* BaGeSiS4 in #11: r²SCAN+rVV10 C44 12.1 GPa, C55 19.1 GPa, C66 7.0 GPa, C15 0.8 GPa, C25 4.2 GPa, C35 14.5 GPa
* MnMoVTi in #99: r²SCAN with spin–orbit coupling orbital moment of V for c-axis magnetisation -0.022 Bohr magnetons, orbital moment of Mo for c-axis magnetisation -0.013 Bohr magnetons, V orbital magnetic moment (spin quantization axis along a) -0.025 Bohr magnetons
* C10H14ClN3O2 in #9: r²SCAN+rVV10 average electron effective mass 6.20 m_0
* K2S3 in #36: r²SCAN with spin–orbit coupling a-axis electrical conductivity per relaxation time σ/τ of the undoped material at 900 K 0.0016 ×10¹⁸ per Ω m s, σbb/τ at zero doping and T = 900 K 9.9e-05 ×10¹⁸ per Ω m s, intrinsic c-axis conductivity per unit relaxation time (σc/τ) at T = 900 K 0.00078 ×10¹⁸ per Ω m s
* tetragonal Mo5Si3, at 600 K: r²SCAN third-order force as a percentage of the second-order force for classical thermal displacements 16, 4ph percentage of the scattering rate of heat-carrying modes 5, coherence contribution to lattice thermal conductivity in percent 7
* TaCs2Br4F2 in #12: r²SCAN+rVV10 V/N 32 Å³ per atom
* Mo2AlKO8 in #164, conduction-band electrons: HSE06 with spin–orbit coupling (remark: The electrons are so heavy that they may hop rather than move in bands, which the calculation assumes) thermopower at 300 K for a doping level of 1e+18 cm⁻³ -806 μV/K, thermopower at 300 K for a doping level of 1e+19 cm⁻³ -607 μV/K, thermopower at 300 K for a doping level of 1e+20 cm⁻³ -409 μV/K, thermopower at 300 K for a doping level of 1e+21 cm⁻³ -211 μV/K
* chalcopyrite GaAgS2 in #122, -4.5% biaxial strain in the (001) plane: r²SCAN lowest zone-center optical phonon frequency (negative if imaginary) 32.00 cm-1, relative permittivity εr (electronic contribution, averaged over directions) 6.443, directionally averaged long-wavelength refractive index 2.538; vs experiment: unstrained GaAgS2 (I-42d): electronic permittivity = 5.7 (optical reflectivity); unstrained GaAgS2 (chalcopyrite, I-42d): refractive index = 2.32
* GaCoLa3S7 in #173: r²SCAN C11 106 GPa, C12 36.8 GPa, C13 48.4 GPa, C33 60.1 GPa, C44 34.6 GPa
* TaGaO4 in #33: r²SCAN minimum Ga–O interatomic distance 1.89 angstrom, minimum Ta–O interatomic distance 1.91 angstrom
* Mg6Se5S in #12, substitutional lithium on the magnesium site (Li_{Mg}), site 8j at 0.24 0.34 0.75: r²SCAN with HSE06 band edges (remark: further charges may be stable) acceptor level (-1/0) above Ev 0.13 eV, acceptor level (-1/0) below Ec 2.65 eV
* RuZn in P-6m2: r²SCAN B0 196 GPa